{"formula": "Al₂RhCuCo₄", "sg": "Cmmm, #65", "xc": "PBEsol+DMFT", "Sommerfeld coefficient [mJ/(mol K²)]": 56.576}
{"formula": "GaRu₂Ge", "sg": "Fm3̄m, #225", "xc": "r2SCAN meta-GGA", "energy above the hull (EAH) [meV atom⁻¹]": 1, "cohesive energy per atom [eV/atom]": 5.13, "electronic density of states at the Fermi level N(EF) [per eV per atom]": 0.48, "bare linear specific-heat coefficient γb [mJ/(mol K²)]": 4.48, "mass per unit volume [g cm⁻³]": 10.61}
{"formula": "Pt₃Pd₂Ni₄", "sg": "C2/m, #12", "xc": "r2SCAN meta-GGA", "energy above the hull (EAH) [meV atom⁻¹]": 59, "cohesive energy per atom [eV/atom]": 4.91, "electronic density of states at the Fermi level N(EF) [per eV per atom]": 1.12, "bare linear specific-heat coefficient γb [mJ/(mol K²)]": 23.67, "mass per unit volume [g cm⁻³]": 14.25, "spin-orbit-corrected formation energy per atom [eV/atom]": -0.034}
{"formula": "W₃Nb₂C₂N₃", "sg": "P6̄m2, #187", "xc": "PBEsol+DMFT", "Sommerfeld coefficient [mJ/(mol K²)]": 6.14}
{"formula": "PtRh₂Ni₆La₃", "sg": "R3̄m, #166", "xc": "r2SCAN meta-GGA", "energy above the hull (EAH) [meV atom⁻¹]": 91, "cohesive energy per atom [eV/atom]": 5.11, "electronic density of states at the Fermi level N(EF) [per eV per atom]": 0.69, "bare linear specific-heat coefficient γb [mJ/(mol K²)]": 19.4, "mass per unit volume [g cm⁻³]": 9.93, "spin-orbit-corrected formation energy per atom [eV/atom]": -0.421}
{"formula": "SnPtMg₂", "sg": "P6₃/mmc, #194", "xc": "r2SCAN meta-GGA", "energy above the hull (EAH) [meV atom⁻¹]": 20, "cohesive energy per atom [eV/atom]": 3.69, "electronic density of states at the Fermi level N(EF) [per eV per atom]": 0.18, "bare linear specific-heat coefficient γb [mJ/(mol K²)]": 1.68, "mass per unit volume [g cm⁻³]": 7.72, "spin-orbit-corrected formation energy per atom [eV/atom]": -0.586}
{"formula": "Cu₅Pd₆Mg", "sg": "Cmmm, #65", "xc": "r2SCAN meta-GGA", "energy above the hull (EAH) [meV atom⁻¹]": 0.0, "cohesive energy per atom [eV/atom]": 4.07, "electronic density of states at the Fermi level N(EF) [per eV per atom]": 0.24, "bare linear specific-heat coefficient γb [mJ/(mol K²)]": 6.7, "mass per unit volume [g cm⁻³]": 10.03}
{"formula": "Na₃PTe₄", "sg": "I4̄3m, #217", "xc": "r²SCAN+rVV10", "energy above the hull (EAH) [meV atom⁻¹]": 42, "cohesive energy per atom [eV/atom]": 2.73, "electronic density of states at the Fermi level N(EF) [per eV per atom]": 0.05, "bare linear specific-heat coefficient γb [mJ/(mol K²)]": 0.88, "mass per unit volume [g cm⁻³]": 4.25, "spin-orbit-corrected formation energy per atom [eV/atom]": -0.608}
{"formula": "B3 BeTe", "xc": "r²SCAN, harmonic, at constant volume", "CV(298 K) from r2SCAN harmonic phonons [J/(mol K)]": 41.4}
{"formula": "Zn₅Pd", "sg": "Pmmn, #59", "xc": "r2SCAN meta-GGA", "energy above the hull (EAH) [meV atom⁻¹]": 48, "cohesive energy per atom [eV/atom]": 2.14, "electronic density of states at the Fermi level N(EF) [per eV per atom]": 0.23, "bare linear specific-heat coefficient γb [mJ/(mol K²)]": 3.24, "mass per unit volume [g cm⁻³]": 8.62}
{"formula": "Ni8Cu3", "sg": "C2/m", "xc": "PBEsol+DMFT", "Sommerfeld coefficient [mJ/(mol K²)]": 142.3}
{"formula": "Mg₂SbN", "sg": "P6₃/mmc, #194", "xc": "r2SCAN meta-GGA", "heat capacity Cv at 50 K [J/(mol K)]": 21.6, "heat capacity Cv at 100 K [J/(mol K)]": 41.2, "heat capacity Cv at 200 K [J/(mol K)]": 69.6, "heat capacity Cv at 298 K [J/(mol K)]": 82.8, "heat capacity Cv at 600 K [J/(mol K)]": 94.8, "heat capacity Cv at 1000 K [J/(mol K)]": 98.0}
{"formula": "CoFe₇", "sg": "C2/m, #12", "xc": "r2SCAN meta-GGA", "energy above the hull (EAH) [meV atom⁻¹]": 5, "cohesive energy per atom [eV/atom]": 4.74, "electronic density of states at the Fermi level N(EF) [per eV per atom]": 0.63, "bare linear specific-heat coefficient γb [mJ/(mol K²)]": 11.92, "mass per unit volume [g cm⁻³]": 8.05}
{"formula": "Co₆TbGe₆", "sg": "P6/mmm, #191", "xc": "r2SCAN meta-GGA", "energy above the hull (EAH) [meV atom⁻¹]": 85, "electronic density of states at the Fermi level N(EF) [per eV per atom]": 0.23, "bare linear specific-heat coefficient γb [mJ/(mol K²)]": 7.2, "mass per unit volume [g cm⁻³]": 9.07, "total moment (4f moments not included) [μB per formula unit]": 0.00}
{"formula": "La3Ni2Al7", "sg": "R-3m", "xc": "r2SCAN meta-GGA", "energy above the hull (EAH) [meV atom⁻¹]": 27, "cohesive energy per atom [eV/atom]": 4.42, "electronic density of states at the Fermi level N(EF) [per eV per atom]": 0.49, "bare linear specific-heat coefficient γb [mJ/(mol K²)]": 13.9, "mass per unit volume [g cm⁻³]": 5.12}
{"formula": "SnPtSc₂", "sg": "P4/mmm, #123", "xc": "r2SCAN meta-GGA", "energy above the hull (EAH) [meV atom⁻¹]": 117, "cohesive energy per atom [eV/atom]": 5.18, "electronic density of states at the Fermi level N(EF) [per eV per atom]": 0.45, "bare linear specific-heat coefficient γb [mJ/(mol K²)]": 4.28, "mass per unit volume [g cm⁻³]": 8.26, "spin-orbit-corrected formation energy per atom [eV/atom]": -0.914}
{"formula": "Pt₄Fe", "sg": "I4/m, #87", "xc": "r2SCAN meta-GGA", "energy above the hull (EAH) [meV atom⁻¹]": 65, "cohesive energy per atom [eV/atom]": 5.67, "electronic density of states at the Fermi level N(EF) [per eV per atom]": 0.99, "bare linear specific-heat coefficient γb [mJ/(mol K²)]": 11.70, "mass per unit volume [g cm⁻³]": 18.71, "spin-orbit-corrected formation energy per atom [eV/atom]": -0.179}
{"formula": "Ga₄RuNi₂Sr", "sg": "R3̄m, #166", "xc": "r2SCAN meta-GGA", "energy above the hull (EAH) [meV atom⁻¹]": 67, "cohesive energy per atom [eV/atom]": 4.00, "electronic density of states at the Fermi level N(EF) [per eV per atom]": 0.47, "bare linear specific-heat coefficient γb [mJ/(mol K²)]": 8.88, "mass per unit volume [g cm⁻³]": 7.13}
{"formula": "AuNb", "sg": "Cmme, #67", "xc": "PBEsol+DMFT", "Sommerfeld coefficient [mJ/(mol K²)]": 3.160}
{"formula": "MoCrAs₂", "sg": "Pmc2₁, #26", "xc": "PBEsol+DMFT", "Sommerfeld coefficient [mJ/(mol K²)]": 13.376}
{"formula": "Tl3Pb2Br8", "sg": "C2/m", "xc": "r²SCAN+rVV10", "energy above the hull (EAH) [meV atom⁻¹]": 121, "cohesive energy per atom [eV/atom]": 2.78, "electronic density of states at the Fermi level N(EF) [per eV per atom]": 0.53, "bare linear specific-heat coefficient γb [mJ/(mol K²)]": 16.2, "mass per unit volume [g cm⁻³]": 5.99, "spin-orbit-corrected formation energy per atom [eV/atom]": -0.766}
{"formula": "L12 Pd₃V", "xc": "r2SCAN meta-GGA", "phonon contribution to the entropy (T = 50 K) [J/(mol K)]": 12.4, "phonon contribution to the entropy (T = 100 K) [J/(mol K)]": 46.8, "phonon contribution to the entropy (T = 200 K) [J/(mol K)]": 102.8, "phonon contribution to the entropy (T = 298 K) [J/(mol K)]": 140.0, "phonon contribution to the entropy (T = 600 K) [J/(mol K)]": 208.0, "phonon contribution to the entropy (T = 1000 K) [J/(mol K)]": 258.4}
{"formula": "Pd₂LaSi₂", "sg": "I4/mmm, #139", "xc": "r2SCAN meta-GGA", "heat capacity Cv at 50 K [J/(mol K)]": 39.5, "heat capacity Cv at 100 K [J/(mol K)]": 77.5, "heat capacity Cv at 200 K [J/(mol K)]": 107.5, "heat capacity Cv at 298 K [J/(mol K)]": 116.0, "heat capacity Cv at 600 K [J/(mol K)]": 122.5, "heat capacity Cv at 1000 K [J/(mol K)]": 124.0}
{"formula": "BaBi6O4(PO4)4", "sg": "P-1", "xc": "r2SCAN meta-GGA", "phonon contribution to the entropy (T = 50 K) [J/(mol K)]": 90, "phonon contribution to the entropy (T = 100 K) [J/(mol K)]": 239, "phonon contribution to the entropy (T = 200 K) [J/(mol K)]": 499, "phonon contribution to the entropy (T = 298 K) [J/(mol K)]": 704, "phonon contribution to the entropy (T = 600 K) [J/(mol K)]": 1147, "phonon contribution to the entropy (T = 1000 K) [J/(mol K)]": 1513}
{"formula": "α-Mg₂C₃", "xc": "r2SCAN meta-GGA", "phonon contribution to the entropy (T = 50 K) [J/(mol K)]": 2.0, "phonon contribution to the entropy (T = 100 K) [J/(mol K)]": 12.0, "phonon contribution to the entropy (T = 200 K) [J/(mol K)]": 42.5, "phonon contribution to the entropy (T = 298 K) [J/(mol K)]": 72.0, "phonon contribution to the entropy (T = 600 K) [J/(mol K)]": 139.5, "phonon contribution to the entropy (T = 1000 K) [J/(mol K)]": 196.5}
{"formula": "VPd6Ga", "sg": "P4/mmm", "xc": "r2SCAN meta-GGA", "energy above the hull (EAH) [meV atom⁻¹]": 1, "cohesive energy per atom [eV/atom]": 4.41, "electronic density of states at the Fermi level N(EF) [per eV per atom]": 0.60, "bare linear specific-heat coefficient γb [mJ/(mol K²)]": 11.20, "mass per unit volume [g cm⁻³]": 10.8}
{"formula": "Sr₂OCN₂", "sg": "R3̄m, #166", "xc": "r²SCAN, harmonic, at constant volume", "CV(298 K) from r2SCAN harmonic phonons [J/(mol K)]": 114.6}
{"formula": "barite-type CsClO₄", "xc": "r2SCAN meta-GGA", "heat capacity Cv at 50 K [J/(mol K)]": 52.8, "heat capacity Cv at 100 K [J/(mol K)]": 69.0, "heat capacity Cv at 200 K [J/(mol K)]": 87.0, "heat capacity Cv at 298 K [J/(mol K)]": 102.6, "heat capacity Cv at 600 K [J/(mol K)]": 130.2, "heat capacity Cv at 1000 K [J/(mol K)]": 141.6, "measured": "heat capacity = 108.3 J/(mol K) (298.15 K, evaluated compilation)"}
{"formula": "Cu₁₄Tl₅Se₁₀", "sg": "C2/m, #12", "xc": "r2SCAN meta-GGA", "energy above the hull (EAH) [meV atom⁻¹]": 15, "cohesive energy per atom [eV/atom]": 3.37, "electronic density of states at the Fermi level N(EF) [per eV per atom]": 0.28, "bare linear specific-heat coefficient γb [mJ/(mol K²)]": 18.9, "mass per unit volume [g cm⁻³]": 7.72, "spin-orbit-corrected formation energy per atom [eV/atom]": -0.234}
{"formula": "ZnBi₁₂O₂₀ sillenite", "xc": "r2SCAN meta-GGA", "energy above the hull (EAH) [meV atom⁻¹]": 58, "cohesive energy per atom [eV/atom]": 3.81, "electronic density of states at the Fermi level N(EF) [per eV per atom]": 0.52, "bare linear specific-heat coefficient γb [mJ/(mol K²)]": 40.6, "mass per unit volume [g cm⁻³]": 9.35, "spin-orbit-corrected formation energy per atom [eV/atom]": -1.061}
{"formula": "Ag₆Mg₂Sc", "sg": "C2/c, #15", "xc": "r2SCAN meta-GGA", "energy above the hull (EAH) [meV atom⁻¹]": 59, "cohesive energy per atom [eV/atom]": 2.88, "electronic density of states at the Fermi level N(EF) [per eV per atom]": 0.40, "bare linear specific-heat coefficient γb [mJ/(mol K²)]": 8.46, "mass per unit volume [g cm⁻³]": 7.55}
{"formula": "CaSr₃Ba₁₂", "sg": "P4/mmm, #123", "xc": "r2SCAN meta-GGA", "energy above the hull (EAH) [meV atom⁻¹]": 11, "cohesive energy per atom [eV/atom]": 2.00, "electronic density of states at the Fermi level N(EF) [per eV per atom]": 0.84, "bare linear specific-heat coefficient γb [mJ/(mol K²)]": 31.8, "mass per unit volume [g cm⁻³]": 3.17}